First-principles data

Compound & Symmetry & Case & Functional & Remark & Result & measured \\
\hline
MoSeTe & P6$_{3}$mc & 2D slab, 4 layers & LDA & - & cleavage energy E$_{cl}$ 0.34 J/m² & - \\
Y$_{6}$Ni$_{2}$Pb & Immm & - & r²SCAN & the magnetic order is undecided & magnetization M 0.06 Bohr magnetons per atom & - \\
TiN/HfO$_{2}$(2.76 nm)/SiO$_{2}$(0.4 nm) MOS structure whose oxygen and contact planes respectively contain 2 N and 4 Ir & - & - & Tsu-Esaki tunnelling with the PBEsol/HSE06 barrier and PBEsol band mass & - & log10 of the gate leakage current density -7.75 A/cm² & - \\
RbTlO$_{2}$ & R-3m & - & PBE0@PBE & - & theoretical direct band gap 2.878 eV & - \\
W$_{3}$Ag & Pm-3m & - & PET-OMat-S (machine-learned potential) & - & cell volume per atom 16.2 Å3/atom & - \\
Cs2PbCl6 & Fm-3m & +2.4% biaxial strain in the (001) plane & GGA-PBEsol & - & wavenumber of the lowest-lying optical phonon at the Brillouin zone centre (negative if imaginary) 30.75 1/cm & - \\
zircon-type neodymium vanadate & - & - & HSE & 4f levels left out & theoretical E$_{g}$ (direct) 4.52 eV & optical gap 3.72 eV (zircon, single crystal, 298 K, UV-vis absorption) \\
Sr$_{3}$CaSb$_{2}$O & Immm & - & HSE & - & theoretical E$_{g}$ (direct) 1.50 eV & - \\
alpha-tin & Fd-3m & -2.4% uniaxial strain along [110], other dimensions held & PET-OMAD-S (machine-learned potential) & - & elastic strain energy 4.624 meV per atom; uniaxial stress (+ tensile, − compressive) -1.779 GPa & - \\
C$_{6}$H$_{12}$PON$_{3}$ & R3m & - & r²SCAN+D4 & - & density 1.60 g/cm³; energy above the convex hull of competing phases 229 meV per atom & - \\
Ni2Pt2GeSi3 & Pm & 1 + 1 superlattice & MACE-MPA-0 (machine-learned potential) & - & bulk modulus B 160 GPa & - \\
BaAu5 & P6/mmm & (30-31) surface & r²SCAN & - & specific surface energy 0.76 J/m² & - \\
Ho$_{5}$In$_{3}$ & I4/mcm & - & r²SCAN & - & density 8.57 g/cm³; energy above the convex hull of competing phases 29 meV per atom; D(E$_{F}$) 0.58 per eV per atom & - \\
Ba$_{3}$Ti$_{3}$O$_{10}$ & P4/mmm & - & GGA-PBE & - & density 5.58 g/cm³; energy above the convex hull of competing phases 124 meV per atom; atomisation energy per atom 6.08 eV atom⁻¹ & - \\
SnSb$_{2}$Te$_{4}$ & - & 2D slab, two layers, turned 180°, Te over Te & rev-vdW-DF2 & - & theoretical direct band gap 0.666 eV & - \\
ordered Ge$_{0.375}$Si$_{0.625}$ & P-4m2 & - & HSE06@PBE & - & theoretical direct band gap 1.165 eV & - \\
ordered Ge$_{0.5}$Si$_{0.5}$O$_{2}$ & P2$_{1}$/c & +1.5% uniaxial strain along [001] & GGA-PBEsol & - & cell volume per atom 8.7 Å3/atom & - \\
Ti4CdAlC2 & P-6m2 & (11-20) surface, 6.1 Å film & GGA-PBEsol & - & theoretical band gap 0.00 eV & - \\
tetragonal Li2HgSnTe4 & #82 & temperature: 300, carriers: electrons, doping: 19 & r²SCAN's bands with HSE06's correction to the gap (with spin-orbit coupling) & - & theoretical fundamental gap including spin–orbit effects 1.49 eV & - \\
Na$_{3}$AsF$_{6}$ & C2/m & - & HSE & - & theoretical E$_{g}$ (direct) 6.56 eV & - \\
half-Heusler LuPdSb & F-43m & - & LDA & without LO-TO splitting & highest optical phonon frequency at Γ 168 1/cm & - \\
YAg$_{2}$Cd & Fm-3m & - & GGA-PBEsol & - & DOS within ~0.2 eV of E$_{F}$ 0.674 states/eV per atom; mean magnitude of the group velocity on the Fermi surface 5.178 10⁵ m/s; isotropic shear modulus μ (Hill approximation) 22.14 GPa; polycrystalline Young's modulus (Hill) 61.19 GPa; single-crystal elastic constant C11 100.5 GPa; single-crystal elastic constant C12 78.97 GPa & - \\
AgCuI$_{2}$ & I-42d & - & HSE & - & theoretical band gap 2.43 eV & - \\
chromium(II) fluoride & Immm & start: HSE06 & G0W0 from HSE06 & - & G0W0 quasiparticle band gap with an HSE06 starting point 6.41 eV; smallest direct QP gap between same-spin bands from one-shot GW on HSE06 6.47 eV; energy separation between spin-up and spin-down conduction band minima from one-shot GW on HSE06 0.00 eV; VBM spin splitting (G0W0, HSE06 starting point) 0.00 eV & - \\
Ba$_{2}$Ge & P4/nmm & - & a learned potential, on a structure that the potential relaxed and DFT didn't & - & equilibrium volume V$_{0}$ from ML force field relaxation only (no DFT relaxation) 39.15 Å3/atom; MLIP formation energy (MLIP-relaxed structure, no DFT relaxation) -0.506 eV atom⁻¹; ΔE$_{MLIP}$ vs. competing phases (MLIP-relaxed, not DFT-relaxed) 78 meV per atom & Ba2Ge (Pnma): volume 38.42 Å³/atom (diffraction) \\
2H-tungsten disulfide & - & 2D slab, 4 layers & PET-OMAD-S+D3(BJ) (machine-learned potential) & - & cleavage energy E$_{cl}$ 0.96 J/m² & - \\
CsMg(N$_{3}$)$_{3}$ & R-3m & - & r²SCAN & - & density 2.38 g/cm³; atomisation energy per atom 4.18 eV atom⁻¹ & - \\
KZnAs & P6$_{3}$/mmc & +1.5% uniaxial strain along [0001], other dimensions held & LAK & - & theoretical direct band gap 1.092 eV & - \\
NaVBr3 & R3c & - & r²SCAN+U+rVV10 & - & cell volume per atom 25.9 Å3/atom & - \\
Cs$_{2}$LiLuF$_{6}$ & Fm-3m & - & r²SCAN & - & density 5.56 g/cm³; atomisation energy per atom 4.83 eV atom⁻¹ & - \\
Pb$_{2}$ZnS$_{3}$ & P3m1 & - & GGA-PBE & - & orientationally averaged effective hole mass (harmonic average) 0.711 m0 & - \\
rhombohedral cesium germanium bromide & R3m & - & HSE & - & HSE06 lattice constant of the cubic phase 5.57 Å; lowest IR-active phonon frequency in HSE06 -118 cm⁻¹, negative if imaginary; largest energy gain from a polar distortion in HSE06 138.1 meV per formula unit; HSE06 polarisation at the bottom of the potential well 30.3 μC cm⁻²; Born effective charge of the polar mode in HSE06 7.78 e & - \\